Computed values

Cu2YMgSi2 [#164] was studied in PET-OMat-S (machine-learned potential), where its C44 equals 51.09 GPa, its ν (Hill average) equals 0.244, its longitudinal wave velocity of the polycrystalline aggregate equals 5.808 km/s, its speed of sound (shear waves, polycrystal) equals 3.379 km/s and its θ_D from the mean sound velocity equals 437.5 K. Ni2Ag7 [#139] was studied in EAM (force field), where its C44 equals 51.53 GPa, its ν (Hill average) equals 0.355, its longitudinal wave velocity of the polycrystalline aggregate equals 3.952 km/s, its speed of sound (shear waves, polycrystal) equals 1.873 km/s and its θ_D from the mean sound velocity equals 248.9 K. Within GFN1-xTB (tight binding), In4NP2As [#115] is found to have a C44 of 23.31 GPa, a ν (Hill average) of 0.356, an estimated Vickers hardness (empirical correlation) of 3.073 GPa, a longitudinal wave velocity of the polycrystalline aggregate of 4.181 km/s, a speed of sound (shear waves, polycrystal) of 1.974 km/s and a θ_D from the mean sound velocity of 228.5 K. Within PET-OMAD-S (machine-learned potential), HgMgS2 [#115] is found to have a C44 of 24.05 GPa, a ν (Hill average) of 0.371, a longitudinal wave velocity of the polycrystalline aggregate of 3.951 km/s, a speed of sound (shear waves, polycrystal) of 1.790 km/s and a θ_D from the mean sound velocity of 208.8 K. ZnHg2CdTe4 [#82] was studied in MACE-MPA-0 (machine-learned potential), where its C44 equals 21.22 GPa, its ν (Hill average) equals 0.322, its longitudinal wave velocity of the polycrystalline aggregate equals 2.944 km/s, its speed of sound (shear waves, polycrystal) equals 1.508 km/s and its θ_D from the mean sound velocity equals 153.8 K. Au3Ni2Ti3 [#189] was studied in EAM (force field) (remark: doubtful: it relaxed to a cell whose proportions differ from the given one's by over 8%), where its C44 equals 45.08 GPa, its ν (Hill average) equals 0.373, its longitudinal wave velocity of the polycrystalline aggregate equals 3.947 km/s, its speed of sound (shear waves, polycrystal) equals 1.778 km/s and its θ_D from the mean sound velocity equals 235.7 K. Sn3AuRh4 [#123] was studied in PET-OMat-S (machine-learned potential), where its C44 equals 55.50 GPa, its ν (Hill average) equals 0.370, its longitudinal wave velocity of the polycrystalline aggregate equals 4.234 km/s, its speed of sound (shear waves, polycrystal) equals 1.922 km/s and its θ_D from the mean sound velocity equals 251.2 K. ZrHfSiGeO8 [#119] was studied in MACE-MPA-0 (machine-learned potential), where its C44 equals 82.10 GPa, its highest Γ-point phonon frequency of the simulation cell equals 921.0 cm⁻¹, its ν (Hill average) equals 0.313, its longitudinal wave velocity of the polycrystalline aggregate equals 7.241 km/s, its speed of sound (shear waves, polycrystal) equals 3.776 km/s and its θ_D from the mean sound velocity equals 555.3 K. Within SevenNet-0 (machine-learned potential), InGaPSb [P3m1] is found to have a C44 of 15.26 GPa, a ν (Hill average) of 0.325, an estimated Vickers hardness (empirical correlation) of 2.750 GPa, a longitudinal wave velocity of the polycrystalline aggregate of 3.757 km/s, a speed of sound (shear waves, polycrystal) of 1.915 km/s and a θ_D from the mean sound velocity of 209.9 K. ZnHgTe2 [#122] was studied in r²SCAN, where its C44 equals 26.38 GPa, its ν (Hill average) equals 0.313, its longitudinal wave velocity of the polycrystalline aggregate equals 3.207 km/s, its speed of sound (shear waves, polycrystal) equals 1.674 km/s and its θ_D from the mean sound velocity equals 176.3 K. Within MACE-MPA-0 (machine-learned potential), Al5Ir3Pt2 [#123] is found to have a C44 of 81.80 GPa, a ν (Hill average) of 0.342, a longitudinal wave velocity of the polycrystalline aggregate of 5.247 km/s, a speed of sound (shear waves, polycrystal) of 2.574 km/s and a θ_D from the mean sound velocity of 355.9 K. Within PET-OMat-S (machine-learned potential), Zn2Ni3Ca [#191] is found to have a C44 of 57.18 GPa, a ν (Hill average) of 0.280, a longitudinal wave velocity of the polycrystalline aggregate of 5.227 km/s, a speed of sound (shear waves, polycrystal) of 2.889 km/s and a θ_D from the mean sound velocity of 388.6 K. Within MACE-MPA-0+D3(BJ) (machine-learned potential), Be4Hg2S3Se3 [#156] is found to have a C44 of 29.30 GPa, a ν (Hill average) of 0.312, a longitudinal wave velocity of the polycrystalline aggregate of 4.707 km/s, a speed of sound (shear waves, polycrystal) of 2.461 km/s and a θ_D from the mean sound velocity of 307.1 K. Within MACE-MPA-0 (machine-learned potential), Ga4Ta2Sc [#139] is found to have a C44 of 49.30 GPa, a ν (Hill average) of 0.290, a longitudinal wave velocity of the polycrystalline aggregate of 4.640 km/s, a speed of sound (shear waves, polycrystal) of 2.522 km/s and a θ_D from the mean sound velocity of 324.4 K. Within MACE-MPA-0 (machine-learned potential), TiK2Cl5 [#123] is found to have a C44 of 1.19 GPa, a highest Γ-point phonon frequency of the simulation cell of 329.7 cm⁻¹ and a ν (Hill average) of 0.364. Within GGA-PBEsol, Sc2Te3 (scandium(III) telluride) [#167] is found to have a C44 of 32.77 GPa, a highest Γ-point phonon frequency of the simulation cell of 267.1 cm⁻¹, a ν (Hill average) of 0.296, a longitudinal wave velocity of the polycrystalline aggregate of 3.970 km/s, a speed of sound (shear waves, polycrystal) of 2.138 km/s and a θ_D from the mean sound velocity of 230.8 K. Within SevenNet-0 (machine-learned potential), ZnCd2MgSe4 [#160] is found to have a C44 of 13.97 GPa, a ν (Hill average) of 0.346, a longitudinal wave velocity of the polycrystalline aggregate of 3.819 km/s, a speed of sound (shear waves, polycrystal) of 1.854 km/s and a θ_D from the mean sound velocity of 205.3 K. Within PET-MAD-S 1.6 (machine-learned potential), HgLiFrS2 [#119] is found to have a C44 of 15.47 GPa, a ν (Hill average) of 0.238, a longitudinal wave velocity of the polycrystalline aggregate of 2.910 km/s, a speed of sound (shear waves, polycrystal) of 1.707 km/s and a θ_D from the mean sound velocity of 186.7 K. Ge9Si5 [#160] was studied in PET-OMAD-S (machine-learned potential), where its C44 equals 38.87 GPa, its ν (Hill average) equals 0.247, its estimated Vickers hardness (empirical correlation) equals 6.619 GPa, its longitudinal wave velocity of the polycrystalline aggregate equals 5.479 km/s, its speed of sound (shear waves, polycrystal) equals 3.174 km/s and its θ_D from the mean sound velocity equals 376.3 K. Within PET-MAD-S 1.6 (machine-learned potential), YNaPo2 [#166] is found to have a C44 of 16.65 GPa, a ν (Hill average) of 0.228, a longitudinal wave velocity of the polycrystalline aggregate of 2.856 km/s, a speed of sound (shear waves, polycrystal) of 1.696 km/s and a θ_D from the mean sound velocity of 173.5 K. Within vdW-DF3-opt2, Al2InNAs2 [#156] is found to have a C44 of 31.58 GPa, a ν (Hill average) of 0.294, an estimated Vickers hardness (empirical correlation) of 5.640 GPa, a longitudinal wave velocity of the polycrystalline aggregate of 5.333 km/s, a speed of sound (shear waves, polycrystal) of 2.879 km/s and a θ_D from the mean sound velocity of 350.0 K. Ag3C [#182] was studied in PET-OMat-S (machine-learned potential), where its C44 equals 24.78 GPa, its ν (Hill average) equals 0.388, its longitudinal wave velocity of the polycrystalline aggregate equals 3.638 km/s, its speed of sound (shear waves, polycrystal) equals 1.554 km/s and its θ_D from the mean sound velocity equals 208.8 K. Within r²SCAN, alpha-tungsten is found to have a C44 of 151.9 GPa, a ν (Hill average) of 0.285, a longitudinal wave velocity of the polycrystalline aggregate of 5.279 km/s, a speed of sound (shear waves, polycrystal) of 2.896 km/s and a θ_D from the mean sound velocity of 382.2 K. When it is measured, the C44 is 152 GPa (single crystal, 298 K), the Poisson's ratio is 0.288 (bcc alpha-W, surface Brillouin spectroscopy), the longitudinal speed of sound is 5410 m/s (polycrystal, drawn), the transverse speed of sound is 2890 m/s (298 K, annealed) and the Debye temperature is 310 K (3-layer polytype, calorimetric, fitted where Cm = half of 3R). InZnNi4Hf2 [#164] was studied in MACE-MPA-0 (machine-learned potential), where its C44 equals 52.23 GPa, its ν (Hill average) equals 0.330, its longitudinal wave velocity of the polycrystalline aggregate equals 4.573 km/s, its speed of sound (shear waves, polycrystal) equals 2.303 km/s and its θ_D from the mean sound velocity equals 310.1 K. Within GGA-PBEsol, HgBa3N2O [#123] is found to have a C44 of 24.10 GPa, a ν (Hill average) of 0.280, a longitudinal wave velocity of the polycrystalline aggregate of 3.875 km/s, a speed of sound (shear waves, polycrystal) of 2.141 km/s and a θ_D from the mean sound velocity of 252.1 K. Within SevenNet-0 (machine-learned potential), W5Ti4Ta [#123] is found to have a C44 of 38.89 GPa, a ν (Hill average) of 0.411, a longitudinal wave velocity of the polycrystalline aggregate of 4.478 km/s, a speed of sound (shear waves, polycrystal) of 1.743 km/s and a θ_D from the mean sound velocity of 233.3 K. Within SevenNet-0 (machine-learned potential), HfNbInC [P-3m1] is found to have a C44 of 36.72 GPa, a ν (Hill average) of 0.353, a longitudinal wave velocity of the polycrystalline aggregate of 4.447 km/s, a speed of sound (shear waves, polycrystal) of 2.121 km/s and a θ_D from the mean sound velocity of 276.0 K. ZnAgAuPt [#99] was studied in PET-MAD-S 1.6 (machine-learned potential), where its C44 equals 45.13 GPa, its ν (Hill average) equals 0.362, its longitudinal wave velocity of the polycrystalline aggregate equals 3.451 km/s, its speed of sound (shear waves, polycrystal) equals 1.603 km/s and its θ_D from the mean sound velocity equals 213.4 K. Al2NiB2 [#127] was studied in HSE, where its C44 equals 71.45 GPa, its ν (Hill average) equals 0.243, its longitudinal wave velocity of the polycrystalline aggregate equals 8.749 km/s, its speed of sound (shear waves, polycrystal) equals 5.094 km/s and its θ_D from the mean sound velocity equals 790.8 K. WCo8 [I4/mmm] was studied in PET-OMat-S (machine-learned potential), where its C44 equals 145.9 GPa, its ν (Hill average) equals 0.267, its longitudinal wave velocity of the polycrystalline aggregate equals 5.413 km/s, its speed of sound (shear waves, polycrystal) equals 3.054 km/s and its θ_D from the mean sound velocity equals 451.6 K. Within SevenNet-0 (machine-learned potential), Hg3CdS3Se [#160] is found to have a C44 of 10.18 GPa, a ν (Hill average) of 0.380, a longitudinal wave velocity of the polycrystalline aggregate of 3.080 km/s, a speed of sound (shear waves, polycrystal) of 1.356 km/s and a θ_D from the mean sound velocity of 150.4 K. Nb2Ta2C3 [#160] was studied in PET-MAD-S 1.6 (machine-learned potential), where its C44 equals 104.2 GPa, its ν (Hill average) equals 0.280, its longitudinal wave velocity of the polycrystalline aggregate equals 6.065 km/s, its speed of sound (shear waves, polycrystal) equals 3.351 km/s and its θ_D from the mean sound velocity equals 479.8 K.